Calculated properties

compound & space group & system & functional & remark & result & experiment \\
\hline
Y$_2$FeNi$_3$Ge$_4$ & P-4m2 & - & DFT (r2SCAN) & - & nearest neighbours (Ni–Ge) 2.35 Å; nearest neighbours (Fe–Ge) 2.42 Å; nearest neighbours (Y–Ge) 3.08 Å & - \\
Ag3VS4 & Pmn21 & holes & HSE06 + SOC & - & Seebeck coefficient at 600 K (doping 1e+18 per cm³) 596 μV/K; Seebeck coefficient at 600 K (doping 1e+19 per cm³) 400 μV/K; Seebeck coefficient at 600 K (doping 1e+20 per cm³) 214 μV/K; Seebeck coefficient at 600 K (doping 1e+21 per cm³) 71 μV/K & - \\
Zn$_2$VO$_4$ & P4$_1$22 & - & r2SCAN+U and HSE06 & has imaginary modes & electronic permittivity 4.70; refractive index 2.17; birefringence 0.041; reflectance below the gap 0.136; electronic polarisability 9.74 Å³ per formula unit; highest polar longitudinal frequency 733 cm-1 & - \\
Hf4O & Pm-3m & - & rev-vdW-DF2 & - & density of states within about 0.2 eV of the Fermi level 0.709 states/eV per atom; shear modulus (Hill average) 84.30 GPa; Young's modulus (Hill average) 212.5 GPa; elastic constant C11 235.5 GPa; elastic constant C12 103.9 GPa; elastic constant C44 99.51 GPa & - \\
Hf$_5$Cu & P4/mmm & - & hybrid DFT (HSE06) & - & lowest optical phonon at the zone centre (negative if imaginary) 52.02 cm⁻¹ & - \\
Ca2Rh3IrGa4 & P-4m2 & - & DFT (r2SCAN) & - & width of hyperbolic range 0.00 eV; mean interband ε2 from 800 to 2500 nm 43 & - \\
BaH$_6$F$_8$ & P-62c & - & hybrid DFT (HSE06) & - & computed least direct gap 10.13 eV; computed band gap with spin-orbit coupling 10.11 eV & - \\
Y$_6$Mg$_2$ON & Fm-3m & - & DFT (r2SCAN) & - & unscreened plasma energy of free electrons 2.35 eV; lowest plasmon 7.92 eV; sunlight absorbed by an opaque piece 52 %; daylight through a 10 nm film 26 %; mean interband ε2 from 800 to 2500 nm 21 & - \\
TaRh3 & P63/mmc & (0001) surface, 4.4 Å film & optB88-vdW & - & work function 4.97 eV & - \\
NaTaOCl$_4$ & C2 & -1.6% biaxial strain in the (100) plane & HSE06+D3(BJ) & - & computed band gap 4.02 eV & - \\
Pd$_4$Te$_3$Br$_4$ & P-1 & - & r2SCAN+rVV10 & - & elastic constant (C44) 7.3 GPa; elastic constant (C55) 8.7 GPa; elastic constant (C66) 6.8 GPa; elastic constant (C14) -3.0 GPa; elastic constant (C15) 0.2 GPa; elastic constant (C16) -1.0 GPa & - \\
hexagonal FeGe & P6/mmm & - & PBEsol+SOC & - & net magnetic moment 0.69 μB/atom & FeGe (cubic B20, P213): saturation moment per atom = 0.5 μB \\
LaCu$_7$O$_{12}$ & Im-3 & - & r2SCAN+U & - & bulk modulus 198 GPa & - \\
MgNiAl$_9$ & P6$_3$/mmc & - & DFT (r2SCAN) & - & mean Bader charge (Mg) 1.36 e; mean Bader charge (Ni) -4.39 e; mean Bader charge (Al) 0.34 e & - \\
Ca(OH)Br & P63mc & - & DFT (r2SCAN) & - & hole mass (in the ab plane) 1.6 m_e; hole mass (along c) 6.3 m_e & - \\
BaHfOS$_2$ & P4/mmm & mobile electrons & HSE06 + SOC & - & Seebeck coefficient at 600 K (doping 1e+18 per cm³) -481 μV/K; Seebeck coefficient at 600 K (doping 1e+19 per cm³) -286 μV/K; Seebeck coefficient at 600 K (doping 1e+20 per cm³) -117 μV/K & - \\
Ca$_4$SnTe$_5$ & P4/nmm & - & r2SCAN+rVV10 & - & density 4.76 g/cm³; energy above competing phases 8 meV/atom; cohesive energy 4.07 eV/atom & - \\
PtGeS & Pca2$_1$ & - & DFT (r2SCAN) & - & shear modulus 86 GPa; Young's modulus 217 GPa & - \\
Cu$_2$CoFe$_3$(PO$_4$)$_6$ & R3 & - & hybrid DFT (HSE06) & - & computed least direct gap 1.10 eV & - \\
I-4 Ni3P(110) on F-43m ScPdSb(110) & - & - & r2SCAN+rVV10 with HSE06 band edges & this method failed a lab check: a barrier's change between two metals on one substrate & electron barrier 0.474 eV; hole barrier -0.0739 eV & - \\
Pt2Cu3Zn6 & P1 & - & DFT (r2SCAN) & - & interband ε2 (0.5 eV) 90; interband ε2 (0.75 eV) 64; interband ε2 (1 eV) 44; interband ε2 (1.25 eV) 29; interband ε2 (1.5 eV) 20; interband ε2 (2 eV) 11 & - \\
V2Rh2GaAl & P-6m2 & - & MACE-MPA-0 (machine-learned potential) & - & formation energy -0.49 eV/atom & - \\
melt-quenched amorphous Hf$_{0.71}$Zr$_{0.11}$Lu$_{0.1}$Al$_{0.08}$O$_{1.91}$ & - & - & r2SCAN+rVV10 & a learned potential made the glass; this method failed its lab check; its conductivities tend to be low & Allen-Feldman thermal conductivity at 300 K 0.816 W/(m K); thermal diffusivity at 300 K 0.328 mm²/s & - \\
BaCrS$_2$ & P4/nmm & - & DFT (r2SCAN) & - & formation energy -1.66 eV/atom & - \\
V$_4$Ir$_2$CN & P-3m1 & - & DFT (r2SCAN) & - & electrons per atom (filled shells, N 2p) 4.1; band centre from the Fermi level (filled shells, N 2p) -6.87 eV & - \\
melt-quenched amorphous Si$_{0.58}$Ca$_{0.16}$Ti$_{0.15}$Al$_{0.11}$O$_{1.785}$ & - & - & r2SCAN+rVV10 & a learned potential made the glass & harmonic heat capacity (500 K) 0.923 J/(g K); harmonic heat capacity (600 K) 0.975 J/(g K) & - \\
MgZnTe2 & P-4m2 & - & HSEsol & - & volume 30.5 Å³/atom & - \\
GaSe$_2$ & P-1 & at 600 K & r2SCAN+rVV10 & - & lattice thermal conductivity (a) 3.0 W/(m K); lattice thermal conductivity (b) 0.50 W/(m K); lattice thermal conductivity (c) 2.0 W/(m K) & - \\
rutile SnO$_2$ & P4$_2$/mnm & $\mathrm{F_{O}}$, in the growth that favours it most & r2SCAN with HSE06 band edges & further charges may be stable & formation energy with Fermi level in mid gap -1.00 eV & - \\
filled skutterudite CeP$_{12}$Ru$_{4}$ & - & - & r2SCAN+D3 & - & computed band gap 0.43 eV & band gap = 0.09 eV (filled skutterudite, resistivity) \\
WMoTe$_2$Se$_2$ & P-6m2 & at 600 K & r2SCAN+rVV10 & - & lattice thermal conductivity 11 W/(m K); isotopically pure lattice thermal conductivity 11 W/(m K); lattice thermal conductivity in 100 nm grains 6.9 W/(m K); lattice thermal diffusivity 6.1 mm²/s; isochoric heat capacity 1.77 MJ/(m³ K); heat capacity weighted anharmonic linewidth percent of frequency 0.75 & - \\
Sr$_5$In$_2$Bi$_6$ & Pbam & - & r2SCAN+rVV10 & - & field gradient Vzz (In) 7.47 ×10²¹ V/m²; field gradient's asymmetry (In) 0.13; quadrupole coupling size (In) 140 MHz; highest NQR line (In) 23.2 MHz & - \\